Crystal	Symmetry	Case	experiment	Theory	Remark	Result
PtCe	Cmcm	-	-	BLYP	in its own antiferromagnetic order	net magnetic moment 0.00 μB per atom
CdMg2Se3	Cc	Cd 3d core level, reference: cadmium, in space group 194	-	r2SCAN	-	binding energy from the valence band top 403.96 eV; binding energy shift -1.24 eV; initial state part of the shift -2.42 eV; screening part of the shift 1.18 eV
PdNiCo2Fe	P1	-	-	EAM (force field)	-	volume 12.0 Å³ per atom
R-3m Bi2Te2Se(0001) on C2/m Ga4GeO8(20-1)	-	-	-	r²SCAN+rVV10	-	work of separation 0.23 J/m²; shortest distance across 3.15 Å; interface dipole -0.37 eV
Am2SrK3O6	C2/m	-	-	r2SCAN	-	electrons per atom (filled shells, O 2p) 5.0; band centre from the Fermi level (filled shells, O 2p) -3.40 eV
FeCu2GeS4	Pmn2_1	-	-	r²SCAN shifted to the HSE06 gap	-	refractive index at 589 nm (along a) 3.45; refractive index at 589 nm (along b) 3.84; refractive index at 589 nm (along c) 3.42
LuKRb2Cl6	Fm-3m	-	-	r²SCAN+rVV10	-	mean electron effective mass 0.46 electron masses
Mo8Ta3	C2/m	-	-	r2SCAN	-	unscreened plasma energy of free electrons 6.63 eV; least unscreened plasma energy over polarisations 6.38 eV; lowest plasmon 10.98 eV; plasmonic quality −ε1/ε2 at 633 nm 0.08; sunlight absorbed by an opaque piece 35 %; daylight through a 10 nm film 16 %
AuScO2	R-3m	(11-20) surface, ending in AuScO2 over AuScO2, from the bulk band edges	-	HSE06	-	surface ionization energy 4.76 eV
Na2GeS3	P21/c	-	-	r2SCAN	-	field gradient Vzz (Ge) 7.64 ×10²¹ V/m²; field gradient's asymmetry (Ge) 0.97; quadrupole coupling size (Ge) 36.2 MHz; highest NQR line (Ge) 5.55 MHz
In2ZrI6	R-3	-	-	r²SCAN+rVV10	-	formation energy -1.11 eV per atom
Y2PtSi3	Fmmm	-	-	r2SCAN	-	colour CIELAB (L*) 74; colour CIELAB (a*) 0.00; colour CIELAB (b*) 1; colour CIELAB (C*) 1
rocksalt MnO	-	geometry: r2SCAN+U	band gap = 4.1 eV (powder, O K-edge x-ray emission and absorption)	PBEsol+DMFT at 600 K, paramagnetic	-	theoretical band gap 3.00 eV
BiLaCaSrO6	Pc	-	-	r2SCAN	-	vibrational free energy (50 K) 53 meV/atom; vibrational free energy (100 K) 51 meV/atom; vibrational free energy (200 K) 38 meV/atom; vibrational free energy (298 K) 18 meV/atom; vibrational free energy (600 K) -85 meV/atom; vibrational free energy (1000 K) -277 meV/atom
Sc3SI4Br3	P3m1	-	-	r²SCAN + SOC	-	valence spin splitting 0.00 meV; valence spin splitting coefficient α 0.05 eV Å; conduction spin splitting 0.00 meV
Al4BaAs2O12	I4/m	-	-	HSE06	-	electronic permittivity 3.25; refractive index 1.80; birefringence 0.027; reflectance below the gap 0.082; electronic polarisability 20.2 Å³ per formula unit
TiZnN2	P3m1	-	-	r2SCAN	-	mean longitudinal polar phonon 60 meV
HgCd2Te3	Cmc21	interstitial Te, in the growth that favours it most	-	r²SCAN+rVV10 with HSE06 band edges	-	formation energy with Fermi level at valence band top (charge +2) 1.00 eV; formation energy with Fermi level at valence band top (charge +1) 1.19 eV; formation energy with Fermi level at valence band top (charge 0) 1.46 eV; formation energy with Fermi level at valence band top (charge -1) 3.47 eV
NaCl	-	Cl migration by the vacancy mechanism, rock-salt, charge +1	-	HSE06	-	migration barrier (one hop, over the shortest distance, 3.97 Å) 0.76 eV
Al2WTi3	P4/mmm	-	-	r2SCAN	-	lattice constant a 3.235 Å; lattice constant c 9.226 Å
CrTlBr4	C2/c	-	-	r²SCAN+U+rVV10	-	mean Bader basin volume (Tl) 35.4 Å³; mean Bader basin volume (Cr) 10.2 Å³; mean Bader basin volume (Br) 33.2 Å³
Rh7Sn3	C2/m	-	-	r2SCAN	-	permittivity at 633 nm (ε1) -6.0; permittivity at 633 nm (ε2) 31
Zn2Ba2As3	C2/m	at a temperature of 300 K	-	r²SCAN+rVV10	-	lattice thermal conductivity within one 100 nm grain (a) 1.2 W/(m K); lattice thermal conductivity within one 100 nm grain (b) 1.8 W/(m K); lattice thermal conductivity within one 100 nm grain (c) 1.2 W/(m K)
RbSmS2	R-3m	-	-	r²SCAN+rVV10	-	vibrational free energy (50 K) 28 meV/atom; vibrational free energy (100 K) 23 meV/atom; vibrational free energy (200 K) 2 meV/atom; vibrational free energy (298 K) -30 meV/atom; vibrational free energy (600 K) -173 meV/atom; vibrational free energy (1000 K) -421 meV/atom